Reported measurements

| composition | volume of the conventional unit cell [Å³], measured |
|---|---|
| NiSc (CsCl type, Pm-3m, Z = 1) | 32 |
| Ba2CaWO6 (Fm-3m, Z = 4) | 590 |
| CuGaSe2 (chalcopyrite, I-42d, Z = 4) | 348 |
| CdO2 (cP12, Pa-3, Z = 4) | 150 |
| Mg21Zn25 (R-3c, hexagonal axes, Z = 6, 293 K, diffraction) | 5040 |
| Pr2Fe17 (R-3m, hexagonal axes, Z = 3, polycrystal, powder X-ray diffraction) | 790 |
| HgMo6Cl14 (Pn-3, 84 atoms per cell, diffraction) | 2050 |
| LiH4SNO4 (Pca21, Z = 8, 120 K, diffraction) | 858 |
| TiAl3 (D0_22, I4/mmm, Z = 2) | 127 |
| LaGaO3 (high-temperature, LaAlO3 type, R-3c, Z = 6, high-temperature phase, hexagonal axes) | 365 |
| Rb4Au7Sn2 (R-3m, hexagonal axes, 39 atoms per cell, single crystal, single-crystal X-ray diffraction) | 1160 |
| CrSi2 (hexagonal, P6222, 9 atoms per cell) | 108 |
| BaEr2O4 (Pnma, 28 atoms per cell, X-ray powder diffraction) | 430 |
| Na5AlO4 (Pbca, Z = 8, diffraction) | 1060 |
| HfRh3 (Cu3Au type, Pm-3m, 4 atoms per cell) | 60 |
| KCd3H8Cl7O4 (P21/m, Z = 2, diffraction) | 757 |
| HfNBr (R-3m, hexagonal axes, 18 atoms per cell, single crystal, single-crystal X-ray diffraction) | 331 |
| BaI2 (Pnma, 12 atoms per cell, quoted from Brackett et al.) | 506 |
| Rb2CrF5 (Pnma, 32 atoms per cell, diffraction) | 516 |
| TiNI (Pmmn, Z = 2) | 124 |
| Zn3As2O8 (P21/c, 52 atoms per cell, diffraction) | 617 |
| Fe2CoGa (L2_1, Fm-3m, Z = 4) | 192 |
| Cd4As2Br3 (Pa-3, Z = 8, 150 K, diffraction) | 2010 |
| KZn2CdB2O6F (P-31c, Z = 2, 295 K, diffraction) | 333 |
| BeH2O2 (P212121, 20 atoms per cell, diffraction) | 148 |
| Be (P63/mmc, 2 atoms per cell, 293 K) | 16 |
| BiAsO4 (tetragonal, I41/a, 24 atoms per cell) | 304 |
| NpOS (tetragonal, P4/nmm, 6 atoms per cell) | 98 |
| FeNb3S6 (P6322, Z = 2, single crystal, neutron diffraction) | 349 |
| Ce2Fe2S2O3 (I4/mmm, Z = 2, powder X-ray diffraction) | 285 |
| Ba3SbFe3Si2O14 (P321, Z = 1, 295 K, X-ray powder diffraction) | 329 |
| Hf2CuGe4 (Cmcm, Z = 4, diffraction) | 464 |